{"formula": "Ga₂ZnCuBa", "sg": "I4̄m2, tetragonal", "xc": "r2SCAN", "avg. Bader charge (Ba) [e]": 1.22, "avg. Bader charge (Cu) [e]": -0.34, "avg. Bader charge (Zn) [e]": -0.16, "avg. Bader charge (Ga) [e]": -0.37}
{"formula": "V₃RhTe₈", "sg": "C2/m, monoclinic", "xc": "r²SCAN+rVV10", "electron occupation of the 4d subshell per rhodium atom": 8.3, "rhodium 4d band centre (filled states only, Fermi level at zero) [eV]": -2.95, "electron occupation of the 3d subshell per vanadium atom": 3.9, "vanadium 3d band centre (filled states only, Fermi level at zero) [eV]": -1.70, "electron occupation of the 5s subshell per tellurium atom": 1.9, "tellurium 5s band centre (filled states only, Fermi level at zero) [eV]": -11.23}
{"formula": "Ta₂InTe₄", "sg": "Imm2, orthorhombic", "xc": "r²SCAN+rVV10", "calculated fundamental gap including spin–orbit effects [eV]": 0.00}
{"formula": "SrV10O15", "sg": "Cmce", "case": "+3% uniaxial strain along [010]", "xc": "PBEsol", "unit-cell edge length a [Å]": 11.30, "cell parameter along the b axis [Å]": 9.816, "cell parameter along the c axis [Å]": 9.177, "ρ [g cm⁻³]": 5.463, "mean nearest-neighbour (NN) spacing [Å]": 1.958, "shortest O–X distance (X in the first shell) [Å]": 1.877, "experiment": "SrV10O15 (Cmce): a = 11.574, b = 9.915, c = 9.324 Å (diffraction, on the paper's own axes)"}
{"formula": "C₄H₄MnN₈O₂", "sg": "P2₁/c, monoclinic", "xc": "r²SCAN+rVV10", "remark": "without LO-TO splitting", "highest-frequency Γ mode without LO–TO splitting [cm⁻¹]": 3246}
{"formula": "GaAu₂Y", "sg": "P6₃/mmc, hexagonal", "case": "(101̄2) surface plane, terminated by a half-occupied layer of Au over YAu", "xc": "r2SCAN", "surface energy [J m-2]": 1.12}
{"formula": "Al₂InVSr₂S₈", "sg": "P4̄2m, tetragonal", "xc": "PBEsol+DMFT", "largest screened d-shell local moment in the paramagnetic phase [Bohr magnetons]": 2.037, "highest instantaneous on-site magnetic moment of the d electrons [Bohr magnetons]": 2.305}
{"formula": "Li5BeMn2N3S", "sg": "Pc", "xc": "r2SCAN", "bulk elastic modulus [GPa]": 74}
{"formula": "Zn₂CaAs₂", "sg": "P3̄m1, trigonal", "xc": "r²SCAN+SOC", "remark": "The undoped crystal's own electrons and holes change the coefficient by 10 μV/K or more up to 10¹⁸ per cm³ at 900 K, and the second set's often at heavier doping and lower temperature too. Those values hang on the gap, and on giving electrons and holes the same relaxation time. r2SCAN usually makes a gap too narrow. HSE06 gives these bands a gap of 1.18 eV", "600 K conductivity-to-relaxation-time ratio (undoped) [×10¹⁸ per Ω m s]": 0.0023, "900 K conductivity-to-relaxation-time ratio (undoped) [×10¹⁸ per Ω m s]": 0.062}
{"formula": "L21 GaFe₂Mn", "sg": "Fm3̄m, cubic", "xc": "HSE06", "remark": "not the ground state", "average DOS within approximately ±0.2 eV of the Fermi level [states/eV per atom]": 0.612, "spin polarization around the Fermi energy [%]": -64.69, "maximum site-projected spin moment [Bohr magnetons]": 4.043}
{"formula": "HgGd", "sg": "Pm3̄m, cubic", "xc": "PBEsol", "unit-cell edge length a [Å]": 3.691, "ρ [g cm⁻³]": 11.81, "mean nearest-neighbour (NN) spacing [Å]": 3.197, "shortest interatomic contact [Å]": 3.197, "experiment": "a = 3.719 Å (CsCl type, 298 K)"}
{"formula": "AuScGe", "sg": "F4̄3m, cubic", "xc": "r2SCAN", "formation energy relative to the convex hull [meV atom⁻¹]": 11, "atomisation energy per atom [eV per atom]": 4.55, "ρ [g cm⁻³]": 8.62, "E_form (SOC) [eV per atom]": -0.808}
{"formula": "Al₂GaCu₃Se₆", "sg": "C2, monoclinic", "case": "cobalt incorporated on the aluminum sublattice (site 1 of 3), 1 of 8 replaced", "xc": "vdW-DF-C09", "remark": "doubtful: the moment doesn't fit the electron count, so bands are partly filled on this k-mesh", "net magnetic moment of the simulation cell (spin only) [Bohr magnetons]": 2.282, "maximum site-projected spin moment [Bohr magnetons]": 2.003}
{"formula": "Ga₄ZnAg₅", "sg": "C2/m, monoclinic", "xc": "r2SCAN", "absorption cross section per unit volume of a small sphere in water from 400 to 700 nm [μm²/μm³]": 9.7, "absorption cross section per unit volume of a small sphere in water from 700 to 1350 nm [μm²/μm³]": 2.7}
{"formula": "olivine-type SnMg₂S₄", "case": "chromium incorporated on the tin sublattice", "xc": "HSE06", "(2+/+) charge transition level above the VBM [eV]": 0.06, "(2+/+) charge transition level below the CBM [eV]": 3.18, "(+/0) charge transition level above the VBM [eV]": 0.25, "(+/0) charge transition level below the CBM [eV]": 2.99, "(0/-) charge transition level above the VBM [eV]": 1.61, "(0/-) charge transition level below the CBM [eV]": 1.63}
{"formula": "AlNb₄C₂As", "sg": "P6̄m2, hexagonal", "xc": "PBEsol", "ΔHf [eV per atom]": -0.65}
{"formula": "2H-GaAgO₂", "xc": "r2SCAN", "high-frequency edge of the phonon DOS [cm⁻¹]": 700, "⟨ωph⟩ [cm⁻¹]": 325, "equivalent Debye temperature for the first phonon frequency moment [K]": 623, "maximum phonon gap [cm⁻¹]": 12, "E_ZPE [meV atom⁻¹]": 60.4, "specific heat at constant volume at 298 K [J/g·K]": 0.377}
{"formula": "AgTe₃", "sg": "Im3̄m, cubic", "xc": "r²SCAN+rVV10", "Fermi-level DOS including spin-orbit effects [per eV per atom]": 0.57}
{"formula": "Pt₂Ba₃As₄", "sg": "C2/m, monoclinic", "xc": "r²SCAN+rVV10", "electron occupation of the 5p subshell per barium atom": 6.0, "barium 5p band centre (filled states only, Fermi level at zero) [eV]": -13.44, "electron occupation of the 5d subshell per platinum atom": 9.2, "platinum 5d band centre (filled states only, Fermi level at zero) [eV]": -3.16, "electron occupation of the 4s subshell per arsenic atom": 1.7, "arsenic 4s band centre (filled states only, Fermi level at zero) [eV]": -11.07}
{"formula": "ordered Zr₀.₅Ti₀.₅O₂", "sg": "P2/c, monoclinic", "xc": "PBEsol", "hole conductivity effective mass (directional harmonic mean) [m_e]": 1.501}
{"formula": "Pb₇O₇BBr₃", "sg": "C2/c, monoclinic", "xc": "LDA", "ΔHf [eV per atom]": -1.44}
{"formula": "ordered TlI₀.₂Br₀.₈", "sg": "I4/mmm, tetragonal", "xc": "r²SCAN+rVV10", "hole effective mass in the ab plane [m_e]": 0.26}
{"formula": "GaGe3N5", "sg": "Pm", "xc": "r2SCAN", "calculated direct band gap [eV]": 1.28}
{"formula": "BiSnHf₆", "sg": "Pm3̄, cubic", "xc": "r2SCAN", "imaginary part of the dielectric function at 633 nm": 19}